o-silicon monophosphide; DFT (PBEsol); computed electronic band gap: 1.10 eV; vs observed: band gap = 1.71 eV